First-principles data

Task: estimate the G0W0 from r²SCAN, with the vacuum from r²SCAN result for the (310) surface of Ti4SrBa3O12 (space group No. 107) (remark: a learned potential puts a cut that couldn't be used 0.13 J/m² lower).
Answer: surface ionization energy (G0W0) 6.50 eV and surface G0W0 electron affinity 2.95 eV

Q: What does band alignment in G0W0 (on r²SCAN's bands) give for the (0001) surface of Al2In2Si11C11O6 (space group No. 156)?
A: The surface ionization energy (G0W0) is 9.39 eV and the depth of the G0W0 conduction band minimum below the vacuum level at the most stable surface is 6.43 eV.

Task: estimate the band alignment in G0W0 (on r²SCAN's bands) result for the (110) surface of cubic ZnTe.
Answer: surface ionization energy (G0W0) 6.19 eV and depth of the G0W0 conduction band minimum below the vacuum level at the most stable surface 3.54 eV
When it is measured, the surface ionisation energy is 5.76 eV ((110) face). When ZnTe (F-43m) is measured, the surface electron affinity is 3.5 eV (approximate value).

Task: estimate the band alignment in G0W0 (on r²SCAN's bands) result for the (110) surface of In2GeSe (space group No. 122) (against: InP).
Answer: surface ionization energy (G0W0) 5.53 eV, surface G0W0 electron affinity 5.13 eV, G0W0 conduction band offset relative to InP -0.59 eV, G₀W₀ VBO for holes coming from InP -0.46 eV and G0W0 barrier min(Φe, Φh) for injection from InP -0.59 eV